crystal & space group & measured & method & remark & average volume per atom [A^3/atom] \\
\hline
cubic Zr$_2$Pt$_6$B & Fm-3m & - & HSE06 & - & 15.6 \\
BiMg2FeO6 & R3 & - & r2SCAN+rVV10 & - & 11.0 \\
monoclinic CrMn$_2$Ru$_3$ & C2/c & - & r2SCAN & - & 13.5 \\
monoclinic B$_3$AlN$_3$As & Cm & - & r2SCAN & - & 8.8 \\
monoclinic CaMg$_3$Hg$_2$Bi$_4$ & P2/m & - & r2SCAN+rVV10 & - & 28.9 \\
RaBe(PO4)F & Cc & - & r2SCAN & - & 13.0 \\
rhombohedral Pb$_3$CdSe$_2$Te$_2$ & R3m & - & r2SCAN & - & 30.3 \\
Ti6W3Co2Ni & Cmmm & - & r2SCAN & doubtful: the cells may be in different spin or electronic states, so their differences needn't come from the stated change & 14.5 \\
monoclinic Zr$_2$Cr$_2$Si$_2$C & C2/m & - & r2SCAN & - & 14.4 \\
monoclinic Sn$_2$Ge$_3$Se$_2$Te$_3$ & Cm & - & r2SCAN & - & 28.4 \\
orthorhombic Hf$_2$GeO$_6$ & Pbcn & - & r2SCAN & - & 11.0 \\
tetragonal Ta$_7$Ru & I4/mmm & - & PET-OMat-S (machine-learned potential) & - & 17.6 \\
Y3NiGa2 & Pnma & - & r2SCAN & - & 22.8 \\
B1 InAs & - & InAs (F-43m): volume = 27.79 Å³/atom (diffraction) & r2SCAN & - & 22.9 \\
tetragonal SrZnIn$_2$Sn & I4mm & - & r2SCAN & - & 26.6 \\
tetragonal ScHfSi & P4/nmm & - & r2SCAN & - & 18.9 \\